* CaLa3Rh4O14 (space group Pmna): r2SCAN (remark: the magnetic order is undecided) net moment 0.0 μB/atom
* Ba2LaPaO6 (space group P2_1/c): r2SCAN hole mass (along b) 1.4 m_e, hole mass (at 9° from a) 1.5 m_e, hole mass (at 9° from the normal to the ab plane) 2.9 m_e
* MgIr4Zn2Ga (space group P4/mmm): HSE06 lowest optical phonon at the zone centre (negative if imaginary) 76.57 cm⁻¹
* W3Rh5 (space group Cmmm): r2SCAN states at Fermi level with spin-orbit coupling 0.79 per eV per atom, cohesive energy with spin-orbit coupling 6.29 eV/atom
* Mg2TiSnO6 (space group R3), conduction-band electrons: r²SCAN + spin-orbit coupling Seebeck coefficient at 600 K (doping 1e+18 per cm³) -755 μV/K, Seebeck coefficient at 600 K (doping 1e+19 per cm³) -557 μV/K, Seebeck coefficient at 600 K (doping 1e+20 per cm³) -360 μV/K, Seebeck coefficient at 600 K (doping 1e+21 per cm³) -170 μV/K
* PdF3 (space group R-3c): r2SCAN (remark: In frozen waves, with the same functional and other k-points, the mode nearest to the one at 531i cm⁻¹ lies at 493i, so that frequency is doubtful; In frozen waves, with the same functional and other k-points, the mode nearest to the one at 197i cm⁻¹ lies at 111i, so that frequency is doubtful) percent change of axes for 1 percent of volume (a) 0.54, percent change of axes for 1 percent of volume (c) -0.08
* Ba3CdU2S9 (space group P-3m1): r²SCAN+rVV10 electron density of states mass 3.0 m_e, effective density of conduction states at 300 K 1.3e+20 per cm³, distance to the next conduction band of its spin 0.21 eV, hole density of states mass 29 m_e, effective density of valence states at 300 K 3.9e+21 per cm³, distance to the next valence band of its spin 0.17 eV
* BaPtAgIn (space group R3m): r2SCAN plasma frequency 4.73 eV, rms Fermi velocity 6.66 ×10⁵ m/s, resistivity times mean free path 16.7 ×10⁻¹⁶ Ω m², lowest plasma frequency 2.47 eV, highest plasma frequency 5.52 eV, resistivity times mean free path along best axis 12.9 ×10⁻¹⁶ Ω m²
* brownmillerite Sr2MnAlO5, absolute temperature 600 K: r²SCAN+U lattice thermal conductivity 1.8 W/(m K), isotopically pure lattice thermal conductivity 1.8 W/(m K), lattice thermal conductivity in 100 nm grains 1.7 W/(m K), lattice thermal diffusivity 0.63 mm²/s, isochoric heat capacity 2.94 MJ/(m³ K), heat capacity weighted anharmonic linewidth percent of frequency 7.5
* Fe3O2(BO3) (space group Pbam): r²SCAN+U largest atomic moment 3.97 μB, magnetisation 0.00 T, lead of parallel spins over the best other order -55 meV per magnetic atom; vs lab value: Fe3O2(BO3) (low-temperature charge-ordered ludwigite, doubled c, Pnma): ordered moment 2.74 μB (for Fe, 10 K, neutron powder diffraction)
* AuCrGeSe3 (space group Cmcm): r2SCAN electrons per atom (filled shells, Au 5d) 9.5, band centre from the valence band top (filled shells, Au 5d) -4.26 eV, electrons per atom (filled shells, Cr 3d) 4.7, band centre from the valence band top (filled shells, Cr 3d) -2.57 eV, electrons per atom (filled shells, Ge 4s) 1.8, band centre from the valence band top (filled shells, Ge 4s) -7.42 eV
* amorphous Hf-Y-Ta-O (cation ratio Hf:Y:Ta = 59:31:10): r²SCAN+rVV10 (remark: a learned potential made the glass) mean Born charge (Hf) 4.87 e, mean Born charge (O) -2.46 e, mean Born charge (Ta) 5.62 e, mean Born charge (Y) 3.92 e
* Er4Sb3 (space group I-43d): r2SCAN plasma energy 2.4 eV, root mean square Fermi speed 0.25 ×10⁶ m/s, states of both spins at Fermi level 0.93 per eV per atom, electron phonon coupling lambda 0.56, transport electron phonon coupling 0.59, phonon energy below which half of the transport coupling lies 9.5 meV
* Y3Ni2B2N3 (space group I4/mmm): r2SCAN states at the Fermi level 0.26 per eV per atom
* amorphous Si64N36 at 2.362 g/cm³: r²SCAN+rVV10 (remark: a learned potential made the glass; this method failed its lab check; its conductivities tend to be low) Allen-Feldman thermal conductivity (100 K) 0.407 W/(m K), Allen-Feldman thermal conductivity (150 K) 0.588 W/(m K), Allen-Feldman thermal conductivity (200 K) 0.705 W/(m K), Allen-Feldman thermal conductivity (250 K) 0.782 W/(m K), Allen-Feldman thermal conductivity (400 K) 0.898 W/(m K), Allen-Feldman thermal conductivity (500 K) 0.932 W/(m K)
* Bi3InS6 (space group Cmc2_1), conduction-band electrons: r²SCAN + spin-orbit coupling (remark: The undoped crystal's own electrons and holes change the coefficient by 10 μV/K or more up to 10¹⁸ per cm³ at 900 K, and the second set's often at heavier doping and lower temperature too. Those values hang on the gap, and on giving electrons and holes the same relaxation time. r2SCAN usually makes a gap too narrow. HSE06 gives these bands a gap of 1.46 eV) Seebeck coefficient at 600 K (doping 1e+18 per cm³) -656 μV/K, Seebeck coefficient at 600 K (doping 1e+19 per cm³) -458 μV/K, Seebeck coefficient at 600 K (doping 1e+20 per cm³) -264 μV/K, Seebeck coefficient at 600 K (doping 1e+21 per cm³) -89 μV/K
* MgZnMn4S8 (space group I-4m2): r2SCAN quadrupole coupling size (Zn) 3.57 MHz, highest NQR line (Zn) 1.07 MHz, field gradient Vzz (Mn) 1.16 ×10²¹ V/m², field gradient's asymmetry (Mn) 0.13, quadrupole coupling size (Mn) 9.26 MHz, highest NQR line (Mn) 2.77 MHz
* TbAuSn (space group P6_3mc): r²SCAN + spin-orbit coupling (remark: The undoped crystal's own electrons and holes change the coefficient by 10 μV/K or more up to 10²⁰ per cm³ at 300 K, up to 10²⁰ at 600 K and up to 10²⁰ at 900 K, and the second set's often at heavier doping and lower temperature too. Those values, of which some even have their sign reversed, hang on the overlap, and on giving electrons and holes the same relaxation time. r2SCAN can close a real gap. In the DFT code and without spin-orbit coupling, HSE06 gives these bands no gap) undoped Seebeck coefficient (a, 300 K) -13 μV/K, undoped Seebeck coefficient (a, 600 K) -14 μV/K, undoped Seebeck coefficient (a, 900 K) -11 μV/K, undoped Seebeck coefficient (c, 300 K) -39 μV/K, undoped Seebeck coefficient (c, 600 K) -61 μV/K, undoped Seebeck coefficient (c, 900 K) -68 μV/K
* SrPa(BO3)2 (space group R-3): r2SCAN sizes of spin moments (with spin-orbit coupling, Pa) 0.76 μB, net spin moment (with spin-orbit coupling) 0.95 μB per formula unit
* Y2Ir2Cu (space group Immm), uniaxial [010] strain of -1.5%: MACE-MPA-0 (machine-learned potential) volume 20 Å³/atom
* Nb2NiRuSn2 (space group I-42d): r²SCAN + spin-orbit coupling (remark: The undoped crystal's own electrons and holes change the coefficient by 10 μV/K or more up to 10¹⁹ per cm³ at 600 K and up to 10²⁰ at 900 K, and the second set's often at heavier doping and lower temperature too. Those values, of which some even have their sign reversed, hang on the gap, and on giving electrons and holes the same relaxation time. HSE06 gives these bands a gap of 0.58 eV) undoped Seebeck coefficient (300 K) 87 μV/K, undoped Seebeck coefficient (600 K) 2 μV/K, undoped Seebeck coefficient (900 K) -49 μV/K
* perovskite KMgF3 (space group Pm-3m), conduction-band electrons: r²SCAN + spin-orbit coupling highest power factor over relaxation time (300 K) 3.0 ×10¹⁰ W/(m K² s), highest power factor over relaxation time (600 K) 8.5 ×10¹⁰ W/(m K² s), highest power factor over relaxation time (900 K) 15 ×10¹⁰ W/(m K² s)
* Cs3YBiSb (space group Pccm): r2SCAN bulk modulus 12 GPa
* MoFe2ZnN (space group P4/mmm): r2SCAN field gradient Vzz (Zn) 4.95 ×10²¹ V/m², field gradient's asymmetry (Zn) 0.07, quadrupole coupling size (Zn) 14.6 MHz, highest NQR line (Zn) 4.38 MHz, field gradient Vzz (N) -2.68 ×10²¹ V/m², field gradient's asymmetry (N) 0.00
* FeCuAl(100) surface (space group P4/nmm), thickness t = 7.3 Å: SCAN+rVV10 density of states within about 0.2 eV of the Fermi level 0.442 states/eV per atom, spin polarisation near the Fermi level -16.80 %, largest spin moment on one atom 2.984 μB
* BaZnW2Te6 (space group P2): r2SCAN density 6.75 g/cm³, energy above competing phases 68 meV/atom, cohesive energy 3.85 eV/atom, states at Fermi level 0.12 per eV per atom
* alpha-NaMnO2 (space group C2/m): HSE06 electronic permittivity 3.88, refractive index 1.97, birefringence 0.524, reflectance below the gap 0.106, electronic polarisability 5.04 Å³ per formula unit
* PbZrO3 (space group P2_1/c), absolute temperature 300 K: r2SCAN lattice thermal conductivity 2.8 W/(m K), isotopically pure lattice thermal conductivity 2.8 W/(m K), lattice thermal conductivity in 100 nm grains 2.1 W/(m K), lattice thermal diffusivity 1.2 mm²/s, isochoric heat capacity 2.29 MJ/(m³ K), heat capacity weighted anharmonic linewidth percent of frequency 3.3; vs lab value: PbZrO3 (Pbam): thermal conductivity 0.0136 W/(cm K) (ceramic, 345.2 K, 74.5% dense, measured in vacuum)
* Cu15ZnAl4 (space group P4/mmm): r2SCAN shear modulus 48.5 GPa, Young's modulus 131 GPa, Poisson ratio 0.35, density 7.77 g/cm³, hydrostatic bulk modulus 151 GPa, universal anisotropy index 5.1
* Y2Ru2O7 pyrochlore, tin at the yttrium position, 1-in-8 replacement: BEEF-vdW (remark: doubtful: the cells may be in different spin or electronic states, so their differences needn't come from the stated change) density of states within about 0.4 eV of the Fermi level 0.407 states/eV per atom, spin polarisation near the Fermi level -3.04 %, net spin moment of the cell 0.262 μB, largest spin moment on one atom 1.360 μB
* SiO2 (space group P2): HSE06 computed least direct gap 7.67 eV; vs lab value: SiO2 (P42/mnm): optical gap 8.75 eV (single crystal, 290 K, optical absorption threshold)
* InZrTaO6 (space group P-31c): r2SCAN electrons per atom (filled shells, Ta 5d) 2.3, band centre from the valence band top (filled shells, Ta 5d) -3.45 eV, electrons per atom (filled shells, O 2p) 4.9, band centre from the valence band top (filled shells, O 2p) -2.10 eV